Computed values

| Formula | Symmetry | System | experiment | Functional | Result |
|---|---|---|---|---|---|
| InNiSb | F-43m, No. 216 | - | - | PET-OMAD-S (machine-learned potential) | softest optical mode frequency at q = 0 (negative if unstable) 137.7 cm⁻¹; mean linear expansion coefficient α at 300 K 15.10 10⁻⁶/K; average Grüneisen parameter at 300 K 2.007; constant-pressure heat capacity at 300 K 74.34 J/(mol K); entropy at 298.15 K 118.35 J/(mol K) |
| Nb3Sb | Pm-3n | at 8 GPa | Nb0.75Sb0.25 (alloy, Pm-3n) at ambient pressure: heat capacity = 24.45 J/(mol K) (300 K, heat-pulse calorimetry) | DFT (PBEsol) | softest optical mode frequency at q = 0 (negative if unstable) 122.5 cm⁻¹; mean linear expansion coefficient α at 300 K 5.687 10⁻⁶/K; average Grüneisen parameter at 300 K 1.664; constant-pressure heat capacity at 300 K 95.40 J/(mol K); entropy at 298.15 K 120.08 J/(mol K) |
| Ga2Al2As3Bi | Cmm2 | - | - | DFT (PBEsol) | softest optical mode frequency at q = 0 (negative if unstable) 52.37 cm⁻¹; mean linear expansion coefficient α at 300 K 4.608 10⁻⁶/K; average Grüneisen parameter at 300 K 0.552; constant-pressure heat capacity at 300 K 184.40 J/(mol K); entropy at 298.15 K 271.52 J/(mol K) |
| chalcopyrite BeGeN2 | - | - | - | DFT (PBEsol) | softest optical mode frequency at q = 0 (negative if unstable) 256.3 cm⁻¹; ε_∞ (isotropic average) 5.281; mean linear expansion coefficient α at 300 K 3.712 10⁻⁶/K; average Grüneisen parameter at 300 K 0.846; constant-pressure heat capacity at 300 K 59.24 J/(mol K); entropy at 298.15 K 42.32 J/(mol K) |
| NbCd3 | Pm-3m, No. 221 | - | - | PET-OMAD-S (machine-learned potential) | softest optical mode frequency at q = 0 (negative if unstable) 108.6 cm⁻¹; mean linear expansion coefficient α at 300 K 12.52 10⁻⁶/K; average Grüneisen parameter at 300 K 1.920; constant-pressure heat capacity at 300 K 98.72 J/(mol K); entropy at 298.15 K 157.96 J/(mol K) |
| MoAl | Cmmm, No. 65 | - | - | PET-OMAD-S (machine-learned potential) | softest optical mode frequency at q = 0 (negative if unstable) 89.08 cm⁻¹; mean linear expansion coefficient α at 300 K 7.872 10⁻⁶/K; average Grüneisen parameter at 300 K 1.765; constant-pressure heat capacity at 300 K 45.06 J/(mol K); entropy at 298.15 K 51.30 J/(mol K) |
| Mg3SnSe4 | Cmmm, No. 65 | - | - | PET-OMAD-S (machine-learned potential) | softest optical mode frequency at q = 0 (negative if unstable) 58.36 cm⁻¹; mean linear expansion coefficient α at 300 K 18.72 10⁻⁶/K; average Grüneisen parameter at 300 K 1.856; constant-pressure heat capacity at 300 K 197.28 J/(mol K); entropy at 298.15 K 300.96 J/(mol K) |
| Hf3SnO8 | P-43m, No. 215 | - | Hf3SnO8 (alloy, Pbcn): linear thermal expansion coefficient = 4 10⁻⁶/K (303 to 1073 K, approximate mean over 30 to 800 degC) | PET-OMAD-S (machine-learned potential) | softest optical mode frequency at q = 0 (negative if unstable) 107.3 cm⁻¹; mean linear expansion coefficient α at 300 K 7.511 10⁻⁶/K; average Grüneisen parameter at 300 K 1.725; constant-pressure heat capacity at 300 K 232.3 J/(mol K); entropy at 298.15 K 241.2 J/(mol K) |